AgAl3 (P4/mmm); WC; density of states within about 0.2 eV of the Fermi level: 0.343 states/eV per atom
A15 IrV3; BLYP; density of states within about 0.2 eV of the Fermi level: 0.675 states/eV per atom
PtRuSi2Zr (I-4m2), using the ZrRuNiSi2 cell parameters; DFT-PBEsol; density of states within about 0.2 eV of the Fermi level: 0.345 states/eV per atom
LaPb3 (Pm-3m); DFT-PBEsol; density of states within about 0.2 eV of the Fermi level: 0.667 states/eV per atom; shear modulus (Hill average): 23.99 GPa; Young's modulus (Hill average): 62.86 GPa; elastic constant C11: 76.24 GPa; elastic constant C12: 44.66 GPa; elastic constant C44: 31.75 GPa
In2S4Zn, 2D sheet, 180°-twisted bilayer with S directly above non-interfacial S; PBE+D3(BJ) (remark: doubtful); density of states within about 0.2 eV of the Fermi level: 0.110 states/eV per atom
ZrTi2HfN4 (P4mm), on the lattice of ZrTi2NbN4; DFT-PBEsol; density of states within about 0.2 eV of the Fermi level: 0.365 states/eV per atom
L12 Pt3Sn (Pm-3m), -1% biaxial strain in the (001) plane; r²SCAN+SOC; density of states within about 0.2 eV of the Fermi level: 0.281 states/eV per atom; mean Fermi velocity: 2.792 10⁵ m/s; energy relative to the unstrained cell: 2.721 meV/atom; mean in-plane stress, positive in tension: -2.661 GPa
AlNTi2 (P6_3/mmc), -3% isotropic strain within the (0001) plane; DFT-r2SCAN; density of states within about 0.2 eV of the Fermi level: 0.435 states/eV per atom; energy relative to the unstrained cell: 28.59 meV/atom; mean in-plane stress, positive in tension: -12.31 GPa
Al (Fm-3m), at 6 GPa; DFT (LDA); density of states within about 0.2 eV of the Fermi level: 0.376 states/eV per atom; mean Fermi velocity: 14.79 10⁵ m/s
Cs2MoZnF6 (Fm-3m); DFT (LDA); density of states within about 0.2 eV of the Fermi level: 0.764 states/eV per atom; spin polarisation near the Fermi level: 100 %; largest spin moment on one atom: 1.855 μB
RbCuBr3 (Pbcn), (010) surface, 18.3 Å film; DFT-PBEsol (remark: not the ground state; doubtful); density of states within about 0.2 eV of the Fermi level: 0.396 states/eV per atom
Ru, (10-10) slab, thickness: approx. 9 Å; DFT-PBEsol; density of states within about 0.2 eV of the Fermi level: 1.304 states/eV per atom
L12 Al3Sc, +0.8% isotropic strain within the (111) plane; DFT-r2SCAN; density of states within about 0.2 eV of the Fermi level: 0.308 states/eV per atom; mean Fermi velocity: 7.698 10⁵ m/s; Drude plasma energy (mean over directions): 5.881 eV; Drude plasma energy (in the basal plane): 5.872 eV; Drude plasma energy (along c): 5.897 eV; resistivity times mean free path, ρλ (mean over directions): 13.34 10⁻¹⁶ Ω m²
NiAs-type AsTi; DFT (LDA); density of states within about 0.2 eV of the Fermi level: 0.789 states/eV per atom; mean Fermi velocity: 3.051 10⁵ m/s
GaLi2Rh (F-43m); optB88-vdW; density of states within about 0.2 eV of the Fermi level: 0.339 states/eV per atom; mean Fermi velocity: 7.564 10⁵ m/s
CRuZr (P-62m); BLYP; density of states within about 0.2 eV of the Fermi level: 0.511 states/eV per atom; shear modulus (Hill average): 101.1 GPa; Young's modulus (Hill average): 262.9 GPa; elastic constant C11: 344.7 GPa; elastic constant C12: 151.9 GPa; elastic constant C13: 156.4 GPa
TiRuCN (P3m1), on the lattice of TiNbCN; DFT-PBEsol; density of states within about 0.2 eV of the Fermi level: 0.474 states/eV per atom; mean Fermi velocity: 3.278 10⁵ m/s; Drude plasma energy (mean over directions): 3.796 eV; Drude plasma energy (in the basal plane): 4.540 eV; Drude plasma energy (along c): 1.415 eV; resistivity times mean free path, ρλ (mean over directions): 14.02 10⁻¹⁶ Ω m²
NbW2 (I4/mmm); DFT (LDA); density of states within about 0.2 eV of the Fermi level: 0.389 states/eV per atom; mean Fermi velocity: 8.535 10⁵ m/s
hcp Y; DFT-r2SCAN; density of states within about 0.2 eV of the Fermi level: 1.845 states/eV per atom; mean Fermi velocity: 2.927 10⁵ m/s; Drude plasma energy (mean over directions): 3.916 eV; Drude plasma energy (in the basal plane): 3.213 eV; Drude plasma energy (along c): 5.036 eV; resistivity times mean free path, ρλ (mean over directions): 10.76 10⁻¹⁶ Ω m²
P2Zr (P6/mmm); DFT (LDA); density of states within about 0.2 eV of the Fermi level: 0.604 states/eV per atom; mean Fermi velocity: 7.041 10⁵ m/s
rutile-type O2Ru, uniaxially strained by -0.5% along [001]; DFT-PBEsol; density of states within about 0.2 eV of the Fermi level: 0.575 states/eV per atom; Drude plasma energy (mean over directions): 3.671 eV; Drude plasma energy (in the basal plane): 3.659 eV; Drude plasma energy (along c): 3.696 eV; resistivity times mean free path, ρλ (mean over directions): 11.53 10⁻¹⁶ Ω m²; resistivity times mean free path, ρλ (in the basal plane): 11.83 10⁻¹⁶ Ω m² [lab value: O2Ru (P42/mnm): plasma energy = 3.16 eV (in the basal plane, for light polarised along a, at 10 K and at room temperature, from optical reflectivity, on a single crystal); unstrained O2Ru (P42/mnm): plasma energy = 5.22 eV (Drude term of Drude-Lorentz fit, bulk)]
Mo3N4Nb (P-6m2); r²SCAN+SOC; density of states within about 0.2 eV of the Fermi level: 0.331 states/eV per atom
AlPt2Ta (P4/mmm); DFT-PBE; density of states within about 0.2 eV of the Fermi level: 0.648 states/eV per atom; mean Fermi velocity: 4.581 10⁵ m/s
PbGeCSi (R3m), (11-20) surface, 5.7 Å film; DFT (LDA); density of states within about 0.2 eV of the Fermi level: 0.530 states/eV per atom
CaC2-type C2La; DFT-PBEsol; density of states within about 0.2 eV of the Fermi level: 0.335 states/eV per atom; mean Fermi velocity: 7.360 10⁵ m/s; Drude plasma energy (mean over directions): 5.779 eV; Drude plasma energy (in the basal plane): 5.358 eV; Drude plasma energy (along c): 6.540 eV; resistivity times mean free path, ρλ (mean over directions): 12.20 10⁻¹⁶ Ω m²
OTi, (10-11) slab, roughly 7 Å in thickness, outermost O sites occupied by Se; DFT (LDA); density of states within about 0.2 eV of the Fermi level: 0.707 states/eV per atom
Ir; DFT-PBEsol; density of states within about 0.2 eV of the Fermi level: 0.888 states/eV per atom; mean Fermi velocity: 8.101 10⁵ m/s; Drude plasma energy (mean over directions): 10.70 eV; resistivity times mean free path, ρλ (mean over directions): 3.707 10⁻¹⁶ Ω m² [lab value: Ir (Fm-3m): product of resistivity and mean free path = 3.8 10⁻¹⁶ Ω m² (film, 295 K, by Fuchs' model, Fuchs-Sondheimer fit of resistivity against thickness)]
GeHf2 (I4/mcm); DFT-PBEsol; density of states within about 0.2 eV of the Fermi level: 0.390 states/eV per atom; shear modulus (Hill average): 100.5 GPa; Young's modulus (Hill average): 244.8 GPa; elastic constant C11: 261.7 GPa; elastic constant C12: 89.50 GPa; elastic constant C13: 79.67 GPa
Zr2TaC3 (I4/mmm); DFT-PBEsol; density of states within about 0.2 eV of the Fermi level: 0.239 states/eV per atom; shear modulus (Hill average): 200.0 GPa; Young's modulus (Hill average): 480.8 GPa; elastic constant C11: 521.3 GPa; elastic constant C12: 171.4 GPa; elastic constant C13: 109.6 GPa
InNi2Sb (Pmn2_1); DFT (LDA); density of states within about 0.2 eV of the Fermi level: 0.392 states/eV per atom
C2MoV (P-3m1); PW91; density of states within about 0.2 eV of the Fermi level: 0.732 states/eV per atom; mean Fermi velocity: 3.110 10⁵ m/s
NbPd2 (Immm); DFT-r2SCAN; density of states within about 0.2 eV of the Fermi level: 0.570 states/eV per atom; mean Fermi velocity: 5.977 10⁵ m/s